Q: What does r²SCAN give for rhombohedral strontium zinc platinum oxide Sr3ZnPtO6 (space group R-3c)?
A: The vibrational entropy S_vib at T = 50 K is 19 J/(mol K), the vibrational entropy S_vib at T = 100 K is 75 J/(mol K), the vibrational entropy S_vib at T = 200 K is 183 J/(mol K), the vibrational entropy S_vib at T = 298 K is 267 J/(mol K), the vibrational entropy S_vib at T = 600 K is 440 J/(mol K) and the vibrational entropy S_vib at T = 1000 K is 575 J/(mol K).

Task: estimate the r²SCAN result for Bi2Al4O9 (space group Pbam).
Answer: vibrational entropy S_vib at T = 50 K 18 J/(mol K), vibrational entropy S_vib at T = 100 K 60 J/(mol K), vibrational entropy S_vib at T = 200 K 156 J/(mol K), vibrational entropy S_vib at T = 298 K 248 J/(mol K), vibrational entropy S_vib at T = 600 K 462 J/(mol K) and vibrational entropy S_vib at T = 1000 K 640 J/(mol K)

Task: estimate the r²SCAN result for GaCrS3 (space group Pnma).
Answer: vibrational entropy S_vib at T = 50 K 9.5 J/(mol K), vibrational entropy S_vib at T = 100 K 33.5 J/(mol K), vibrational entropy S_vib at T = 200 K 85.5 J/(mol K), vibrational entropy S_vib at T = 298 K 126.5 J/(mol K), vibrational entropy S_vib at T = 600 K 208.0 J/(mol K) and vibrational entropy S_vib at T = 1000 K 270.5 J/(mol K)

Q: What does r²SCAN give for K2LiAlP2 (space group Ibam)?
A: The vibrational entropy S_vib at T = 50 K is 13.2 J/(mol K), the vibrational entropy S_vib at T = 100 K is 49.8 J/(mol K), the vibrational entropy S_vib at T = 200 K is 118.8 J/(mol K), the vibrational entropy S_vib at T = 298 K is 169.8 J/(mol K), the vibrational entropy S_vib at T = 600 K is 268.2 J/(mol K) and the vibrational entropy S_vib at T = 1000 K is 343.2 J/(mol K).

Q: What does r²SCAN give for tetragonal SrAgSeF (space group P4/nmm)?
A: The vibrational entropy S_vib at T = 50 K is 23.6 J/(mol K), the vibrational entropy S_vib at T = 100 K is 62.0 J/(mol K), the vibrational entropy S_vib at T = 200 K is 118.4 J/(mol K), the vibrational entropy S_vib at T = 298 K is 155.2 J/(mol K), the vibrational entropy S_vib at T = 600 K is 223.2 J/(mol K) and the vibrational entropy S_vib at T = 1000 K is 273.6 J/(mol K).

Task: estimate the r²SCAN result for orthorhombic CaSF (space group Cmce).
Answer: vibrational entropy S_vib at T = 50 K 3.9 J/(mol K), vibrational entropy S_vib at T = 100 K 19.5 J/(mol K), vibrational entropy S_vib at T = 200 K 53.4 J/(mol K), vibrational entropy S_vib at T = 298 K 78.9 J/(mol K), vibrational entropy S_vib at T = 600 K 128.1 J/(mol K) and vibrational entropy S_vib at T = 1000 K 165.6 J/(mol K)

Q: What does r2SCAN+rVV10 give for BaPtAs (space group P213)?
A: The vibrational entropy S_vib at T = 50 K is 23.1 J/(mol K), the vibrational entropy S_vib at T = 100 K is 56.4 J/(mol K), the vibrational entropy S_vib at T = 200 K is 101.1 J/(mol K), the vibrational entropy S_vib at T = 298 K is 129.6 J/(mol K), the vibrational entropy S_vib at T = 600 K is 180.9 J/(mol K) and the vibrational entropy S_vib at T = 1000 K is 219.0 J/(mol K).

Q: What does r2SCAN+rVV10 give for tetragonal thallium monoselenide (TlSe) (space group I4/mcm)?
A: The vibrational entropy S_vib at T = 50 K is 27.6 J/(mol K), the vibrational entropy S_vib at T = 100 K is 53.4 J/(mol K), the vibrational entropy S_vib at T = 200 K is 85.0 J/(mol K), the vibrational entropy S_vib at T = 298 K is 104.2 J/(mol K), the vibrational entropy S_vib at T = 600 K is 138.8 J/(mol K) and the vibrational entropy S_vib at T = 1000 K is 164.2 J/(mol K).
When it is measured, the standard entropy is 103 J/(mol K) (α, 298.15 K, weighted average of two third-law values).

Q: What does r²SCAN give for cubic gadolinium sesquioxide (Gd2O3)?
A: The vibrational entropy S_vib at T = 50 K is 9.0 J/(mol K), the vibrational entropy S_vib at T = 100 K is 31.5 J/(mol K), the vibrational entropy S_vib at T = 200 K is 78.5 J/(mol K), the vibrational entropy S_vib at T = 298 K is 117.0 J/(mol K), the vibrational entropy S_vib at T = 600 K is 195.5 J/(mol K) and the vibrational entropy S_vib at T = 1000 K is 257.5 J/(mol K).
In experiments on it, the standard entropy is 150.6 J/(mol K) (298.15 K, low-temperature calorimetry).

Task: estimate the r²SCAN result for monoclinic vanadium selenide V5Se4 (space group C2/m).
Answer: vibrational entropy S_vib at T = 50 K 18.0 J/(mol K), vibrational entropy S_vib at T = 100 K 76.5 J/(mol K), vibrational entropy S_vib at T = 200 K 189.0 J/(mol K), vibrational entropy S_vib at T = 298 K 269.1 J/(mol K), vibrational entropy S_vib at T = 600 K 420.3 J/(mol K) and vibrational entropy S_vib at T = 1000 K 533.7 J/(mol K)

Task: estimate the r²SCAN result for RbCd(NO2)3 (space group R3).
Answer: vibrational entropy S_vib at T = 50 K 38 J/(mol K), vibrational entropy S_vib at T = 100 K 110 J/(mol K), vibrational entropy S_vib at T = 200 K 218 J/(mol K), vibrational entropy S_vib at T = 298 K 292 J/(mol K), vibrational entropy S_vib at T = 600 K 443 J/(mol K) and vibrational entropy S_vib at T = 1000 K 570 J/(mol K)

Q: What does r2SCAN+U give for spinel cobalt rhodium oxide (CoRh2O4)?
A: The vibrational entropy S_vib at T = 50 K is 4.9 J/(mol K), the vibrational entropy S_vib at T = 100 K is 22.4 J/(mol K), the vibrational entropy S_vib at T = 200 K is 69.3 J/(mol K), the vibrational entropy S_vib at T = 298 K is 114.8 J/(mol K), the vibrational entropy S_vib at T = 600 K is 217.7 J/(mol K) and the vibrational entropy S_vib at T = 1000 K is 302.4 J/(mol K).

Q: What does r²SCAN give for KSmPdO3 (space group C2/m)?
A: The vibrational entropy S_vib at T = 50 K is 12.6 J/(mol K), the vibrational entropy S_vib at T = 100 K is 45.0 J/(mol K), the vibrational entropy S_vib at T = 200 K is 106.8 J/(mol K), the vibrational entropy S_vib at T = 298 K is 154.2 J/(mol K), the vibrational entropy S_vib at T = 600 K is 249.0 J/(mol K) and the vibrational entropy S_vib at T = 1000 K is 323.4 J/(mol K).

Task: estimate the r2SCAN+rVV10 result for orthorhombic cesium gadolinium silver selenide CsGd2Ag3Se5 (space group Cmcm).
Answer: vibrational entropy S_vib at T = 50 K 89 J/(mol K), vibrational entropy S_vib at T = 100 K 216 J/(mol K), vibrational entropy S_vib at T = 200 K 384 J/(mol K), vibrational entropy S_vib at T = 298 K 488 J/(mol K), vibrational entropy S_vib at T = 600 K 678 J/(mol K) and vibrational entropy S_vib at T = 1000 K 817 J/(mol K)

Q: What does r²SCAN give for Cu3ScS3 (space group R-3)?
A: The vibrational entropy S_vib at T = 50 K is 25.2 J/(mol K), the vibrational entropy S_vib at T = 100 K is 77.7 J/(mol K), the vibrational entropy S_vib at T = 200 K is 165.9 J/(mol K), the vibrational entropy S_vib at T = 298 K is 228.2 J/(mol K), the vibrational entropy S_vib at T = 600 K is 345.1 J/(mol K) and the vibrational entropy S_vib at T = 1000 K is 433.3 J/(mol K).

Q: What does r²SCAN give for cubic barium bismuth fluoride BaBiF7 (space group Pa-3)?
A: The vibrational entropy S_vib at T = 50 K is 29.7 J/(mol K), the vibrational entropy S_vib at T = 100 K is 81.9 J/(mol K), the vibrational entropy S_vib at T = 200 K is 175.5 J/(mol K), the vibrational entropy S_vib at T = 298 K is 247.5 J/(mol K), the vibrational entropy S_vib at T = 600 K is 391.5 J/(mol K) and the vibrational entropy S_vib at T = 1000 K is 503.1 J/(mol K).

Q: What does r2SCAN+rVV10 give for Ba2InTiS5 (space group Cmc21)?
A: The vibrational entropy S_vib at T = 50 K is 36.0 J/(mol K), the vibrational entropy S_vib at T = 100 K is 106.2 J/(mol K), the vibrational entropy S_vib at T = 200 K is 221.4 J/(mol K), the vibrational entropy S_vib at T = 298 K is 301.5 J/(mol K), the vibrational entropy S_vib at T = 600 K is 451.8 J/(mol K) and the vibrational entropy S_vib at T = 1000 K is 565.2 J/(mol K).

Task: estimate the r²SCAN result for monoclinic rubidium bismuth oxide RbBiO2 (space group C2/c).
Answer: vibrational entropy S_vib at T = 50 K 24.0 J/(mol K), vibrational entropy S_vib at T = 100 K 55.2 J/(mol K), vibrational entropy S_vib at T = 200 K 101.6 J/(mol K), vibrational entropy S_vib at T = 298 K 134.8 J/(mol K), vibrational entropy S_vib at T = 600 K 199.6 J/(mol K) and vibrational entropy S_vib at T = 1000 K 249.2 J/(mol K)

Task: estimate the r²SCAN result for monoclinic Y2Ag2SeS3 (space group Cm).
Answer: vibrational entropy S_vib at T = 50 K 45.6 J/(mol K), vibrational entropy S_vib at T = 100 K 116.0 J/(mol K), vibrational entropy S_vib at T = 200 K 225.6 J/(mol K), vibrational entropy S_vib at T = 298 K 298.4 J/(mol K), vibrational entropy S_vib at T = 600 K 434.4 J/(mol K) and vibrational entropy S_vib at T = 1000 K 535.2 J/(mol K)

Task: estimate the r²SCAN result for orthorhombic magnesium tetraborate (MgB4O7) (space group Cmcm).
Answer: vibrational entropy S_vib at T = 50 K 1 J/(mol K), vibrational entropy S_vib at T = 100 K 10 J/(mol K), vibrational entropy S_vib at T = 200 K 47 J/(mol K), vibrational entropy S_vib at T = 298 K 95 J/(mol K), vibrational entropy S_vib at T = 600 K 230 J/(mol K) and vibrational entropy S_vib at T = 1000 K 362 J/(mol K)

Task: estimate the r²SCAN result for orthorhombic lanthanum platinum oxide La2PtO4 (space group Cmce).
Answer: vibrational entropy S_vib at T = 50 K 16.8 J/(mol K), vibrational entropy S_vib at T = 100 K 53.2 J/(mol K), vibrational entropy S_vib at T = 200 K 121.8 J/(mol K), vibrational entropy S_vib at T = 298 K 176.4 J/(mol K), vibrational entropy S_vib at T = 600 K 287.0 J/(mol K) and vibrational entropy S_vib at T = 1000 K 373.1 J/(mol K)

Q: What does r²SCAN give for orthorhombic Cu2GeSe3 (space group Imm2)?
A: The vibrational entropy S_vib at T = 50 K is 30.6 J/(mol K), the vibrational entropy S_vib at T = 100 K is 84.6 J/(mol K), the vibrational entropy S_vib at T = 200 K is 168.0 J/(mol K), the vibrational entropy S_vib at T = 298 K is 223.8 J/(mol K), the vibrational entropy S_vib at T = 600 K is 325.8 J/(mol K) and the vibrational entropy S_vib at T = 1000 K is 401.4 J/(mol K).
As measured, Cu2GeSe3 (Imm2) has a standard entropy of 223.4 J/(mol K) (298 K, EMF).

Task: estimate the r²SCAN result for orthorhombic strontium palladium oxide SrPdO3 (space group Cmcm).
Answer: vibrational entropy S_vib at T = 50 K 4.5 J/(mol K), vibrational entropy S_vib at T = 100 K 21.0 J/(mol K), vibrational entropy S_vib at T = 200 K 60.5 J/(mol K), vibrational entropy S_vib at T = 298 K 95.5 J/(mol K), vibrational entropy S_vib at T = 600 K 171.5 J/(mol K) and vibrational entropy S_vib at T = 1000 K 232.5 J/(mol K)

Task: estimate the r²SCAN result for trigonal BaBiSbO6 (space group P-31c).
Answer: vibrational entropy S_vib at T = 50 K 24.3 J/(mol K), vibrational entropy S_vib at T = 100 K 65.7 J/(mol K), vibrational entropy S_vib at T = 200 K 141.3 J/(mol K), vibrational entropy S_vib at T = 298 K 204.3 J/(mol K), vibrational entropy S_vib at T = 600 K 341.1 J/(mol K) and vibrational entropy S_vib at T = 1000 K 450.0 J/(mol K)

Task: estimate the r²SCAN result for rhombohedral silver indium disulfide (AgInS2) (space group R-3m).
Answer: vibrational entropy S_vib at T = 50 K 29.2 J/(mol K), vibrational entropy S_vib at T = 100 K 62.0 J/(mol K), vibrational entropy S_vib at T = 200 K 112.8 J/(mol K), vibrational entropy S_vib at T = 298 K 148.0 J/(mol K), vibrational entropy S_vib at T = 600 K 214.8 J/(mol K) and vibrational entropy S_vib at T = 1000 K 265.2 J/(mol K)

Q: What does r²SCAN give for skutterudite LaRu4P12?
A: The vibrational entropy S_vib at T = 50 K is 15 J/(mol K), the vibrational entropy S_vib at T = 100 K is 73 J/(mol K), the vibrational entropy S_vib at T = 200 K is 226 J/(mol K), the vibrational entropy S_vib at T = 298 K is 359 J/(mol K), the vibrational entropy S_vib at T = 600 K is 629 J/(mol K) and the vibrational entropy S_vib at T = 1000 K is 840 J/(mol K).

Task: estimate the r²SCAN result for hexagonal Co13Pt3 intermetallic (space group P-6m2).
Answer: vibrational entropy S_vib at T = 50 K 42 J/(mol K), vibrational entropy S_vib at T = 100 K 157 J/(mol K), vibrational entropy S_vib at T = 200 K 366 J/(mol K), vibrational entropy S_vib at T = 298 K 510 J/(mol K), vibrational entropy S_vib at T = 600 K 779 J/(mol K) and vibrational entropy S_vib at T = 1000 K 981 J/(mol K)

Q: What does r2SCAN+rVV10 give for orthorhombic ordered Mg0.5Cd0.5Te (space group Amm2)?
A: The vibrational entropy S_vib at T = 50 K is 18.0 J/(mol K), the vibrational entropy S_vib at T = 100 K is 39.0 J/(mol K), the vibrational entropy S_vib at T = 200 K is 68.0 J/(mol K), the vibrational entropy S_vib at T = 298 K is 86.6 J/(mol K), the vibrational entropy S_vib at T = 600 K is 120.8 J/(mol K) and the vibrational entropy S_vib at T = 1000 K is 146.0 J/(mol K).

Q: What does r2SCAN+U give for rhombohedral barium cobalt oxide Ba3Co10O17 (space group R-3m)?
A: The vibrational entropy S_vib at T = 50 K is 36 J/(mol K), the vibrational entropy S_vib at T = 100 K is 132 J/(mol K), the vibrational entropy S_vib at T = 200 K is 366 J/(mol K), the vibrational entropy S_vib at T = 298 K is 576 J/(mol K), the vibrational entropy S_vib at T = 600 K is 1029 J/(mol K) and the vibrational entropy S_vib at T = 1000 K is 1395 J/(mol K).

Task: estimate the r2SCAN+rVV10 result for orthorhombic barium magnesium phosphide Ba2MgP2 (space group Ibam).
Answer: vibrational entropy S_vib at T = 50 K 27.5 J/(mol K), vibrational entropy S_vib at T = 100 K 70.5 J/(mol K), vibrational entropy S_vib at T = 200 K 137.0 J/(mol K), vibrational entropy S_vib at T = 298 K 182.0 J/(mol K), vibrational entropy S_vib at T = 600 K 266.5 J/(mol K) and vibrational entropy S_vib at T = 1000 K 329.5 J/(mol K)

Task: estimate the r²SCAN result for orthorhombic TiAsTe (space group Immm).
Answer: vibrational entropy S_vib at T = 50 K 7.2 J/(mol K), vibrational entropy S_vib at T = 100 K 29.4 J/(mol K), vibrational entropy S_vib at T = 200 K 68.4 J/(mol K), vibrational entropy S_vib at T = 298 K 95.4 J/(mol K), vibrational entropy S_vib at T = 600 K 146.1 J/(mol K) and vibrational entropy S_vib at T = 1000 K 183.9 J/(mol K)

Q: What does r²SCAN give for witherite (BaCO3) (space group Pnma)?
A: The vibrational entropy S_vib at T = 50 K is 11.5 J/(mol K), the vibrational entropy S_vib at T = 100 K is 37.0 J/(mol K), the vibrational entropy S_vib at T = 200 K is 80.0 J/(mol K), the vibrational entropy S_vib at T = 298 K is 110.5 J/(mol K), the vibrational entropy S_vib at T = 600 K is 176.0 J/(mol K) and the vibrational entropy S_vib at T = 1000 K is 232.5 J/(mol K).
In experiments on BaCO3 (Pnma), the standard entropy is 112.1 J/(mol K) (298.15 K, evaluated compilation).